r²SCAN+rVV10 predicts that monoclinic AcSnN in C2/m has a density ρ of 7.83 g/cc, a signed distance to the hull of all other phases (positive above) of 95 meV atom⁻¹, an E_coh of 4.84 eV/atom and a density of states at the Fermi level of 0.10 per eV per atom.
LDA predicts that Mg2CdZnO4 in P3m1 (at 6 GPa) (remark: doubtful) has an ε_s of 7.
r2SCAN gives Na3Nb5O10 in C2 a calculated E_g of 0.0 eV.
HSE06 predicts that BeH2 in C222 has a volume per atom of 8 Å³ per atom. As measured, BeH2 (Ibam) has a volume of 8.09 Å³/atom (diffraction).
PBEsol predicts that monoclinic Na2CO3 in Cc has an ε_s of 7. Measurements on Na2CO3 (C2/m) find a static permittivity of 8.4 (298 K, at 60 MHz).
VASP (PBEsol with hybrid band edges) gives GaSe, doped with 10^17.55 cm⁻³ Mg, grown at 800 °C with anion share 1 a log₁₀(p/cm⁻³) of 15.48 and a log10 of the compensating charge density in e/cm³ of 17.07.
MACE-MPA-0 (machine-learned potential) gives B1 ScAs a polycrystalline P-wave velocity of 5.732 km/s, a transverse sound velocity v_t of the polycrystalline aggregate of 3.414 km/s and an elastic-constant Debye temperature T_D of 409.8 K.
r²SCANh predicts that Pb2YF7 in I4 has a volume per atom of 14 Å³ per atom.
r²SCAN+U predicts that orthorhombic BaCrO2 in Cmcm has a density ρ of 5.48 g/cc and a signed distance to the hull of all other phases (positive above) of 82 meV atom⁻¹.
r2SCAN predicts that monoclinic Cd5Si5Sb2As8 in C2 has a formation enthalpy of -0.1 eV/atom.
LDA gives C15 SrPd2 a volume per atom of 19 Å³ per atom. Measurements on SrPd2 (Fd-3m) find a volume of 19.97 Å³/atom (diffraction).
r2SCAN gives hexagonal ThIrSn in P-62m a density ρ of 13.23 g/cc, an E_coh of 6.38 eV/atom and a density of states at the Fermi level of 0.21 per eV per atom.
r²SCAN+rVV10 gives tetragonal K2GdF5 in I4mm a net magnetic moment μ of 0.9 μB per atom.
r2SCAN gives Tl2SiF6 in Fm-3m (remark: without LO-TO splitting) a highest optical phonon frequency at Γ of 713 cm^-1. When it is measured, the highest zone-centre phonon is 690 cm⁻¹ (powder, ATR infrared spectroscopy).
PBE gives TaTiW2 in P4/mmm an average DOS within approximately ±0.2 eV of the Fermi level of 1.247 states/eV per atom and a Fermi velocity averaged over the Fermi surface of 4.711 10⁵ m/s.
r²SCAN+rVV10 gives monoclinic LaCBr in C2/m a density ρ of 5.08 g/cc, a signed distance to the hull of all other phases (positive above) of 25 meV atom⁻¹, an E_coh of 5.79 eV/atom and a density of states at the Fermi level of 0.37 per eV per atom.